BN (F-43m) was studied in revPBE, where its mean atomic volume equals 6 Å³ per atom. Measurements on it find a volume of 5.91 Å³/atom (diffraction).